Within r2SCAN + SOC, Hg2CdS3 in Cmc21 (remark: The undoped crystal's own electrons and holes change the coefficient by 10 μV/K or more up to 10¹⁸ per cm³ at 600 K and up to 10¹⁹ at 900 K, and the second set's often at heavier doping and lower temperature too. Those values, of which some even have their sign reversed, hang on the gap, and on giving electrons and holes the same relaxation time. r2SCAN usually makes a gap too narrow. HSE06 gives these bands a gap of 1.02 eV) is found to have a S_undoped(300 K) with DOS scattering of -671 μV/K, a S_undoped(600 K) with DOS scattering of -310 μV/K and a S_undoped(900 K) with DOS scattering of -196 μV/K.
A substitutional Te impurity at the As site (site 1 of 2) in ordered NbAs₀.₂₅P₀.₇₅ in Cm, monoclinic (1 in 4) was studied in r²SCAN (remark: doubtful: the average over energy may be far from the value at the Fermi level itself, and can even change the other way), where its average DOS within approximately ±0.4 eV of the Fermi level equals 0.274 states/eV per atom.
K2ScCrSe4 in P2/m was studied in r2SCAN+rVV10, where its net magnetic moment μ equals 0.00 μB/atom.
barium bismuth vanadium oxide (Ba₂BiV₃O₁₁) in P2₁/c, monoclinic was studied in r²SCAN, where its electron effective mass equals 6.80 m_0.
Na₃SbO₄ in P2/c, monoclinic was studied in r²SCAN, where its elastic shear modulus equals 51.5 GPa, its elastic modulus equals 127 GPa, its ν equals 0.23, its volumetric mass density equals 4.36 g/cm³, its B equals 77.1 GPa and its universal anisotropy index (5G_V/G_R + K_V/K_R − 6) equals 0.59.
intermetallic BaMg₆In₄ in P6̄m2, hexagonal was studied in r²SCAN, where its volume per atom equals 25.8 Å³/atom.
Ge₂₄Te₄₄S₃₂ glass (at.%) was studied in r2SCAN+rVV10 (remark: a learned potential made the glass; the alloy has partly unmixed), where its average Z*(Ge) equals 2.61 e, its average Z*(S) equals -1.72 e and its average Z*(Te) equals -0.20 e.
AlOCl in Pmmn, orthorhombic (at 300 K) was studied in r2SCAN+rVV10, where its phonon thermal conductivity in the a direction inside one 100 nm grain equals 16 W/(m K), its intragrain lattice thermal conductivity along b for a grain size of 100 nm equals 14 W/(m K) and its κ_L along c in a single 100 nm grain equals 1.1 W/(m K).
Within r²SCAN, barium palladium oxide (Ba₄Pd₂O) in I4/mmm, tetragonal is found to have an imaginary part of the dielectric constant due to interband transitions at 3 eV of 7.8 and an imaginary part of the dielectric constant due to interband transitions at 5 eV of 3.5.
Within r²SCAN, intermetallic SrZrPt₂Ga₂ in P3̄m1, trigonal is found to have a zz component of the Sr electric-field-gradient tensor in its principal axis system of -6.22 ×10²¹ V/m², an EFG asymmetry (Sr) of 0.00, a modulus of the strontium nuclear quadrupole coupling e²Qq/h of 45.9 MHz, a highest NQR transition frequency for Sr of 7.64 MHz, a zz component of the Zr electric-field-gradient tensor in its principal axis system of 3.04 ×10²¹ V/m² and an EFG asymmetry (Zr) of 0.00.
Sc3AgN in Imma was studied in r²SCAN, where its plasma frequency equals 2.49 eV, its r.m.s. Fermi speed equals 2.15 ×10⁵ m/s, its ρ_0 × λ equals 20.3 ×10⁻¹⁶ Ω m², its smallest intraband plasma frequency equals 2.27 eV, its maximum plasma frequency equals 2.77 eV and its ρλ along the most favorable axis equals 15.0 ×10⁻¹⁶ Ω m².
Within r2SCAN+rVV10, As₂₈Sb₃₆Se₃₆ glass (at.%) (remark: a learned potential made the glass) is found to have a specific mass of 5.31 g/cm³.
The (010) surface of intermetallic Mn₂Pt₅Ga in Cmmm, orthorhombic was studied in r²SCAN, where its surface energy σ equals 1.93 J/m².
Within r2SCAN with HSE06 band edges, a substitutional Cl impurity at the O site in tantalum oxide (Ta₂O₅) in Cm, monoclinic (site 2a at 0.59 0 0.37, in the growth that favours it most) (remark: further charges may be stable) is found to have a defect formation energy ΔH_D,q (q = +1, E_F = E_V) of -1.85 eV and a defect formation energy ΔH_D,q (q = 0, E_F = E_V) of 2.18 eV.
NaInGe₂O₆ in C2/c, monoclinic was studied in r2SCAN + SOC, where its r²SCAN bandgap including SOC equals 3.28 eV.
Y2Te3 in C2/m was studied in r2SCAN and r2SCAN+rVV10, where its static k value equals 16.9.
Within WC, CuP4 in P21/c is found to have an average DOS within approximately ±0.2 eV of the Fermi level of 0.344 states/eV per atom.
Within r²SCAN, SrIn4 in Cmcm is found to have a reflectivity for light of wavelength 450 nm of 75 %, a reflectivity for light of wavelength 550 nm of 74 %, a reflectivity for light of wavelength 633 nm of 76 % and a reflectivity for light of wavelength 650 nm of 77 %.
Ti2V2Rh in I4/mmm was studied in r²SCAN, where its n(Ti 3d) per atom summed over filled states equals 2.9, its occupied Ti 3d band centre relative to E_F equals -1.88 eV, its n(V 3d) per atom summed over filled states equals 4.0, its occupied V 3d band centre relative to E_F equals -1.45 eV, its n(Rh 4d) per atom summed over filled states equals 8.3 and its occupied Rh 4d band centre relative to E_F equals -3.42 eV.
intermetallic NbRuIrMo in Pmmm, orthorhombic was studied in HSE, where its speed of sound (shear waves, polycrystal) equals 2.928 km s⁻¹ and its elastic-constant Debye temperature T_D equals 396.6 K.
A substitutional F impurity at the O site in scheelite-type BaMoO₄ was studied in r2SCAN with HSE06 band edges, where its ZPL position for hole capture by a center of charge 0 equals 3.98 eV, its lattice reorganization energy λ (h⁺ capture, initial q = 0) equals 1.19 eV, its mean phonon energy E_ph for capture of a hole by the 0 charge state equals 63 meV, its lower-bound Huang-Rhys factor for capture of a hole by the defect with charge 0 equals 18.8, its classical NMP hole-capture barrier (initial charge state 0) equals 1.64 eV and its emission peak energy for radiative hole capture in charge state 0 equals 2.79 eV.
BaIr₂GeAs in I4mm, tetragonal was studied in r²SCAN, where its n(Ge 4p) per atom summed over filled states equals 3.1, its occupied Ge 4p band centre relative to E_F equals -3.76 eV, its n(As 4s) per atom summed over filled states equals 1.7, its occupied As 4s band centre relative to E_F equals -12.22 eV, its n(As 4p) per atom summed over filled states equals 3.7 and its occupied As 4p band centre relative to E_F equals -4.80 eV.
thorium copper phosphide (ThCu₂P₂) in P3̄m1, trigonal was studied in r2SCAN+rVV10, where its volumetric mass density equals 7.82 g/cm³, its energy relative to competing phases equals 37 meV per atom and its cohesive energy of the solid equals 5.21 eV/atom.
Within r²SCAN, MnSc2S2Se2 in P1 is found to have a maximum local spin moment of 4.333 Bohr magnetons.
Within r²SCAN, intermetallic Zr₆CuZn₅ in Immm, orthorhombic is found to have an imaginary part of the dielectric constant due to interband transitions at 0.5 eV of 36, an imaginary part of the dielectric constant due to interband transitions at 0.75 eV of 37, an imaginary part of the dielectric constant due to interband transitions at 1 eV of 31, an imaginary part of the dielectric constant due to interband transitions at 1.25 eV of 24, an imaginary part of the dielectric constant due to interband transitions at 1.5 eV of 21 and an imaginary part of the dielectric constant due to interband transitions at 2 eV of 26.
Ru3Sn7 in Im-3m was studied in GGA-PBEsol, where its volume per atom equals 20.4 Å³/atom. When it is measured, the volume is 20.46 Å³/atom (293 K, diffraction).
zinc indium antimonide (Zn₃InSb₃) in R3̄, rhombohedral was studied in r2SCAN+rVV10, where its reflectivity for light of wavelength 450 nm equals 55 %, its reflectivity for light of wavelength 550 nm equals 49 %, its reflectivity for light of wavelength 633 nm equals 46 % and its reflectivity for light of wavelength 650 nm equals 46 %.
Within HSE, a substitutional Au impurity at the Zr site in O₆₆.₆₇Zr₃₃.₃₃ glass (mean over sites) (remark: this method missed its lab check; a learned potential made the glass) is found to have a vertical defect level above E_v, charge state -2 to -3 of 4.34 eV, a vertical transition level (-2 → -3), depth below the conduction band minimum of 0.87 eV, a vertical defect level above E_v, charge state -3 to -2 of 1.16 eV and a vertical transition level (-3 → -2), depth below the conduction band minimum of 4.05 eV.
A substitutional vanadium impurity at the Si site in CdZnSi₂P₄ in I4̄, tetragonal was studied in the study of a defect (r2SCAN, along one configuration coordinate), where its full width at half-maximum (FWHM) of the defect-related PL band at 300 K equals 0.22 eV and its Huang–Rhys parameter S of the defect center equals 3.7.
Sr₂OTe in P4/nmm, tetragonal (at 300 K) was studied in r2SCAN+rVV10, where its median MFP of heat-carrying phonons equals 18 nm, its κ-weighted median phonon speed equals 1.9 km s⁻¹ and its median heat-carrier lifetime equals 8.8 ps.
NaLi2NpBr8 in P-1 was studied in r2SCAN+U, where its modulus of the lithium nuclear quadrupole coupling e²Qq/h equals 0.098 MHz and its highest NQR transition frequency for Li equals 0.054 MHz.
Within GGA-PBEsol, Cu₃VSe₂Te₂ in I4̄m2, tetragonal is found to have a heat of formation of -0.33 eV/atom.